First-principles data

monoclinic BiMg3Sb in P21/m, monoclinic, 300 K
functional: r2SCAN+rVV10
lattice thermal conductivity: 2.3 W/m·K
lattice thermal conductivity κ_pure of isotopically pure material: 2.4 W/m·K
polycrystalline lattice thermal conductivity (100 nm grain size): 1.4 W/m·K
thermal diffusivity α (lattice only): 1.8 mm²/s
CV: 1.32 MJ/(m³ K)
heat-capacity-weighted anharmonic linewidth (% of frequency): 2.5

CrB-type scandium monosilicide, 600 K
functional: r2SCAN meta-GGA
remark: metallic, and in good metals electrons carry most of the heat; by r2SCAN, their part is 41 W/(m K) at 300 K; the lattice part leaves out scattering by electrons, so may be too high
lattice thermal conductivity (κl) along [100]: 15 W/m·K
b-axis lattice thermal conductivity: 9.7 W/m·K
lattice part of the thermal conductivity along c: 16 W/m·K

marcasite FeTe2 in Pnnm, at 300 K
functional: r2SCAN meta-GGA
lattice thermal conductivity: 18 W/m·K
lattice thermal conductivity κ_pure of isotopically pure material: 20 W/m·K
polycrystalline lattice thermal conductivity (100 nm grain size): 9.9 W/m·K
thermal diffusivity α (lattice only): 10 mm²/s
CV: 1.83 MJ/(m³ K)
heat-capacity-weighted anharmonic linewidth (% of frequency): 0.43
experiment: thermal conductivity 3.36 W/(m K) (polycrystal, 300 K, measured total)

Cu2Ga2Te3S in C2, at 600 K
functional: r2SCAN+rVV10
lattice thermal conductivity (κl) along [100]: 3.6 W/m·K
b-axis lattice thermal conductivity: 3.6 W/m·K
lattice part of the thermal conductivity along c: 3.5 W/m·K

orthorhombic CoPS (cobalt phosphosulphide) in Pbca, orthorhombic, 600 K
functional: r2SCAN meta-GGA
lattice thermal conductivity (κl) along [100]: 19 W/m·K
b-axis lattice thermal conductivity: 19 W/m·K
lattice part of the thermal conductivity along c: 16 W/m·K

Ba6Zn6ZrS14 in I4/mcm, at 600 K
functional: r2SCAN+rVV10
lattice thermal conductivity (κl) along [100]: 0.57 W/m·K
b-axis lattice thermal conductivity: 0.57 W/m·K
lattice part of the thermal conductivity along c: 1.0 W/m·K

LiSmP4O12 in C2/c, at 300 K
functional: r2SCAN meta-GGA
lattice thermal conductivity (κl) along [100]: 3.3 W/m·K
b-axis lattice thermal conductivity: 3.0 W/m·K
lattice part of the thermal conductivity along c: 3.0 W/m·K

rhombohedral Ru3Nb2Ge2 in R3m, rhombohedral, 300 K
functional: r2SCAN meta-GGA
lattice thermal conductivity: 13 W/m·K
lattice thermal conductivity κ_pure of isotopically pure material: 14 W/m·K
polycrystalline lattice thermal conductivity (100 nm grain size): 8.9 W/m·K
thermal diffusivity α (lattice only): 5.4 mm²/s
CV: 2.43 MJ/(m³ K)
heat-capacity-weighted anharmonic linewidth (% of frequency): 0.45

monoclinic AlGa2AsTe3 in Cm, monoclinic, 600 K
functional: r2SCAN+rVV10
lattice thermal conductivity: 2.7 W/m·K
lattice thermal conductivity κ_pure of isotopically pure material: 2.7 W/m·K
polycrystalline lattice thermal conductivity (100 nm grain size): 2.0 W/m·K
thermal diffusivity α (lattice only): 1.9 mm²/s
CV: 1.44 MJ/(m³ K)
heat-capacity-weighted anharmonic linewidth (% of frequency): 2.0

RbSnSe2S in P-1, at 300 K
functional: r2SCAN+rVV10
lattice thermal conductivity: 0.69 W/m·K
lattice thermal conductivity κ_pure of isotopically pure material: 0.69 W/m·K
polycrystalline lattice thermal conductivity (100 nm grain size): 0.58 W/m·K
thermal diffusivity α (lattice only): 0.52 mm²/s
CV: 1.31 MJ/(m³ K)
heat-capacity-weighted anharmonic linewidth (% of frequency): 4.9

Pd3P2Se6S2 in P-3m1, at 600 K
functional: r2SCAN+rVV10
lattice thermal conductivity (κl) along [100]: 0.88 W/m·K
b-axis lattice thermal conductivity: 0.88 W/m·K
lattice part of the thermal conductivity along c: 0.71 W/m·K

tetragonal CrGaPdO6 in P42nm, tetragonal, 300 K
functional: r2SCAN meta-GGA
lattice thermal conductivity: 17 W/m·K
lattice thermal conductivity κ_pure of isotopically pure material: 17 W/m·K
polycrystalline lattice thermal conductivity (100 nm grain size): 9.5 W/m·K
thermal diffusivity α (lattice only): 5.7 mm²/s
CV: 3.01 MJ/(m³ K)
heat-capacity-weighted anharmonic linewidth (% of frequency): 1.4

CdIn2GeAs4 in I-42m, at 300 K
functional: r2SCAN+rVV10
lattice thermal conductivity (κl) along [100]: 9.9 W/m·K
b-axis lattice thermal conductivity: 9.9 W/m·K
lattice part of the thermal conductivity along c: 9.3 W/m·K

orthorhombic AlOF (aluminum fluoride oxide) in Pnma, orthorhombic, 600 K
functional: r2SCAN meta-GGA
lattice thermal conductivity (κl) along [100]: 4.1 W/m·K
b-axis lattice thermal conductivity: 3.5 W/m·K
lattice part of the thermal conductivity along c: 3.4 W/m·K

rhombohedral WTa2Ba4O12 in R3m, rhombohedral, 300 K
functional: r2SCAN meta-GGA
lattice thermal conductivity: 3.0 W/m·K
lattice thermal conductivity κ_pure of isotopically pure material: 3.0 W/m·K
polycrystalline lattice thermal conductivity (100 nm grain size): 2.4 W/m·K
thermal diffusivity α (lattice only): 1.3 mm²/s
CV: 2.33 MJ/(m³ K)
heat-capacity-weighted anharmonic linewidth (% of frequency): 2.4

GdCrTeO6 in P-31c, at 300 K
functional: r2SCAN+U
lattice thermal conductivity: 10 W/m·K
lattice thermal conductivity κ_pure of isotopically pure material: 10 W/m·K
polycrystalline lattice thermal conductivity (100 nm grain size): 6.7 W/m·K
thermal diffusivity α (lattice only): 4.2 mm²/s
CV: 2.42 MJ/(m³ K)
heat-capacity-weighted anharmonic linewidth (% of frequency): 0.80

trigonal Ba3ZnTa2O9 (barium zinc tantalum oxide) in P-3m1, trigonal, 300 K
functional: r2SCAN meta-GGA
lattice thermal conductivity: 4.7 W/m·K
lattice thermal conductivity κ_pure of isotopically pure material: 4.8 W/m·K
polycrystalline lattice thermal conductivity (100 nm grain size): 3.8 W/m·K
thermal diffusivity α (lattice only): 1.9 mm²/s
CV: 2.47 MJ/(m³ K)
heat-capacity-weighted anharmonic linewidth (% of frequency): 1.9
experiment: thermal conductivity 3.9 W/(m K) (complex perovskite, ceramic)

trigonal RuAlInO6 in P-31c, trigonal, 300 K
functional: r2SCAN meta-GGA
remark: metallic, and in good metals electrons carry most of the heat; the lattice part leaves out scattering by electrons, so may be too high
lattice thermal conductivity (κl) along [100]: 10 W/m·K
b-axis lattice thermal conductivity: 10 W/m·K
lattice part of the thermal conductivity along c: 8.3 W/m·K

hexagonal CmCl3 in P63/m, hexagonal, 600 K
functional: r2SCAN meta-GGA
lattice thermal conductivity (κl) along [100]: 0.89 W/m·K
b-axis lattice thermal conductivity: 0.89 W/m·K
lattice part of the thermal conductivity along c: 1.4 W/m·K

monoclinic FeSbO2F2 in C2/c, monoclinic, 300 K
functional: r2SCAN+U
lattice thermal conductivity: 6.2 W/m·K
lattice thermal conductivity κ_pure of isotopically pure material: 6.3 W/m·K
polycrystalline lattice thermal conductivity (100 nm grain size): 4.3 W/m·K
thermal diffusivity α (lattice only): 2.4 mm²/s
CV: 2.55 MJ/(m³ K)
heat-capacity-weighted anharmonic linewidth (% of frequency): 2.1

monoclinic TaFe2Te3 in P21/m, monoclinic, 600 K
functional: r2SCAN+rVV10
remark: metallic, and in good metals electrons carry most of the heat; the lattice part leaves out scattering by electrons, so may be too high
lattice thermal conductivity (κl) along [100]: 0.74 W/m·K
b-axis lattice thermal conductivity: 1.8 W/m·K
lattice part of the thermal conductivity along c: 1.2 W/m·K

monoclinic CoO2 (cobalt(IV) oxide) in C2/m, monoclinic, 300 K
functional: r2SCAN+U+rVV10
lattice thermal conductivity (κl) along [100]: 250 W/m·K
b-axis lattice thermal conductivity: 210 W/m·K
lattice part of the thermal conductivity along c: 90 W/m·K

tetragonal CdMn2O4 (cadmium manganite) in I41/amd, tetragonal, 300 K
functional: r2SCAN+U
lattice thermal conductivity (κl) along [100]: 10 W/m·K
b-axis lattice thermal conductivity: 10 W/m·K
lattice part of the thermal conductivity along c: 5.3 W/m·K

orthorhombic PdMg2O4 in Cmmm, orthorhombic, 300 K
functional: r2SCAN meta-GGA
lattice thermal conductivity (κl) along [100]: 15 W/m·K
b-axis lattice thermal conductivity: 13 W/m·K
lattice part of the thermal conductivity along c: 48 W/m·K

perovskite SrHfS3 in Pnma, at 300 K
functional: r2SCAN meta-GGA
lattice thermal conductivity (κl) along [100]: 2.4 W/m·K
b-axis lattice thermal conductivity: 2.3 W/m·K
lattice part of the thermal conductivity along c: 1.9 W/m·K

monoclinic AgTeO4 in P21/c, monoclinic, 300 K
functional: r2SCAN meta-GGA
lattice thermal conductivity (κl) along [100]: 8.4 W/m·K
b-axis lattice thermal conductivity: 12 W/m·K
lattice part of the thermal conductivity along c: 18 W/m·K

orthorhombic AlGaMnO4 in Cmcm, orthorhombic, 300 K
functional: r2SCAN+U
lattice thermal conductivity: 14 W/m·K
lattice thermal conductivity κ_pure of isotopically pure material: 14 W/m·K
polycrystalline lattice thermal conductivity (100 nm grain size): 9.0 W/m·K
thermal diffusivity α (lattice only): 5.2 mm²/s
CV: 2.68 MJ/(m³ K)
heat-capacity-weighted anharmonic linewidth (% of frequency): 1.4

KPrSiS4 in P21, at 600 K
functional: r2SCAN+rVV10
lattice thermal conductivity (κl) along [100]: 0.61 W/m·K
b-axis lattice thermal conductivity: 0.67 W/m·K
lattice part of the thermal conductivity along c: 0.43 W/m·K

tetragonal GaGeMoO6 in P42nm, tetragonal, 300 K
functional: r2SCAN+U
lattice thermal conductivity: 17 W/m·K
lattice thermal conductivity κ_pure of isotopically pure material: 17 W/m·K
polycrystalline lattice thermal conductivity (100 nm grain size): 10 W/m·K
thermal diffusivity α (lattice only): 5.7 mm²/s
CV: 2.94 MJ/(m³ K)
heat-capacity-weighted anharmonic linewidth (% of frequency): 1.5

orthorhombic V2Cr2MgS8 in Imm2, orthorhombic, 300 K
functional: r2SCAN meta-GGA
lattice thermal conductivity: 1.6 W/m·K
lattice thermal conductivity κ_pure of isotopically pure material: 1.6 W/m·K
polycrystalline lattice thermal conductivity (100 nm grain size): 1.1 W/m·K
thermal diffusivity α (lattice only): 0.79 mm²/s
CV: 1.95 MJ/(m³ K)
heat-capacity-weighted anharmonic linewidth (% of frequency): 4.4

Tl2ZrS3 in P21/m, at 300 K
functional: r2SCAN+rVV10
lattice thermal conductivity: 0.98 W/m·K
lattice thermal conductivity κ_pure of isotopically pure material: 0.99 W/m·K
polycrystalline lattice thermal conductivity (100 nm grain size): 0.85 W/m·K
thermal diffusivity α (lattice only): 0.63 mm²/s
CV: 1.55 MJ/(m³ K)
heat-capacity-weighted anharmonic linewidth (% of frequency): 4.3

chalcopyrite CGSe, 300 K
functional: r2SCAN meta-GGA
lattice thermal conductivity (κl) along [100]: 8.1 W/m·K
b-axis lattice thermal conductivity: 8.1 W/m·K
lattice part of the thermal conductivity along c: 8.7 W/m·K